First-principles data

HfTe$_2$(0001)/body-centered cubic W(111) junction
functional: r2SCAN+rVV10
work of separation: 1.54 J/m²
shortest distance across: 2.60 Å
contact potential: 0.530 eV

BaMgZnGa2 (space group F222)
functional: vdW-DF-cx
remark: doubtful: it includes the strain energy of another functional's geometry
formation energy: -0.39 eV per atom

Zr3N4 (space group R-3m), +1.6% biaxial strain in the (0001) plane
functional: r²SCAN
volume: 12.5 Å³ per atom
expt.: unstrained Zr3N4 (I-43d): volume 10.94 Å³/atom (diffraction)

B7N6P (space group R3m)
functional: HSE
calculated band gap: 0.00 eV

InAl$_5$P$_2$As$_4$ (space group P3m1, no. 156), under 0.5 GPa pressure
functional: MS1
hole mass (harmonic mean over directions): 0.290 m_e

Zr$_4$AsN$_3$ (space group P6$_3$/mmc, no. 194)
functional: r²SCAN
volume: 13.9 Å³ per atom

CsK3S2 (space group P-4m2)
functional: GAM
calculated band gap: 1.79 eV

spinel CuFeCr$_4$S$_8$
functional: r²SCAN
mean linear thermal expansion (100 K): 3.3 ppm/K
mean linear thermal expansion (200 K): 6.9 ppm/K
mean linear thermal expansion (300 K): 8.1 ppm/K
mean linear thermal expansion (400 K): 8.7 ppm/K
mean linear thermal expansion (500 K): 8.9 ppm/K
mean linear thermal expansion (700 K): 9.2 ppm/K

Ba2ThO4 (space group Pbam)
functional: r²SCAN
distance to the next valence band: 0.00 eV

C54 titanium disilicide
functional: r2SCAN, from the Fermi surface
mean plasma frequency: 5.33 eV
expt.: plasma energy 4.2 eV (Drude fit to optical constants)

C$_{12}$H$_8$Br$_2$N$_2$O$_2$Os (space group Pc, no. 7)
functional: r2SCAN+rVV10
electron mass (along b): 2.1 m_e
electron mass (at 9° from [10−1]): 36 m_e

MgZn$_3$W$_4$O$_{16}$ (magnesium zinc tungsten oxide) (space group P2, no. 3)
functional: r²SCAN
gap slope with pressure: 4.3 meV/GPa
calculated gap slope with log volume: -0.66 eV
hydrostatic bulk modulus: 156 GPa